{"compound": "C18H16N2O4", "space_group": "P-1", "method": "HSE06 hybrid DFT", "calculated bandgap energy [eV]": 3.40}
{"compound": "Cs₃AsO₃", "space_group": "P2₁3", "method": "HSE06 hybrid DFT", "calculated bandgap energy [eV]": 4.37}
{"compound": "C₁₃H₈Br₃NO", "space_group": "P1̄", "method": "HSE06 hybrid DFT", "calculated bandgap energy [eV]": 2.88}
{"compound": "GaAlCu₂O₄", "space_group": "P2/c", "system": "superlattice with 2/2 periodicity", "method": "TPSS", "calculated bandgap energy [eV]": 1.48, "measured": "CuAl0.5Ga0.5O2 (alloy, R-3m): band gap 2.84 eV (optical absorption)"}
{"compound": "SrLiSb", "space_group": "P-6m2", "method": "DFT (PBEsol)", "calculated bandgap energy [eV]": 0.30}
{"compound": "ScSbTe", "space_group": "I4/mmm", "method": "HSE06 hybrid DFT", "calculated bandgap energy [eV]": 0.00}
{"compound": "Au₂MgCaBa", "space_group": "I4̄m2", "method": "HSE12s", "calculated bandgap energy [eV]": 0.00}
{"compound": "BiPtBa", "space_group": "C2/m", "method": "r²SCAN+rVV10", "calculated bandgap energy [eV]": 0.00}